{"compound": "Sr3Ti2VO9", "space_group": "C2/m", "method": "r2SCAN+U shifted to the HSE06 gap", "calculated onset–gap separation (E_onset − E_gap) [eV]": 1.45, "E_onset (direct absorption, α = 10/μm) [eV]": 3.64, "589 nm absorption coefficient due to k-conserving transitions [per μm]": 0.00, "ideal solar cell efficiency for a 0.5 μm thick absorber with direct absorption only [%]": 1.5}
{"compound": "tetragonal RuIr6Ga", "space_group": "P4/mmm", "method": "DFT-r2SCAN", "real permittivity ε′ at 633 nm": -17, "dielectric loss factor ε″ at 633 nm wavelength": 48}
{"compound": "KOH", "space_group": "P21/c", "expt.": "KOH (orthorhombic): formation enthalpy -425 kJ/mol", "method": "DFT-r2SCAN", "heat of formation [eV atom⁻¹]": -1.44}
{"compound": "hexagonal tantalum heminitride", "space_group": "P-31m", "expt.": "formation enthalpy -270.7 kJ/mol (298.15 K, combustion bomb calorimetry)", "method": "DFT-HSE06", "heat of formation [eV atom⁻¹]": -1.04}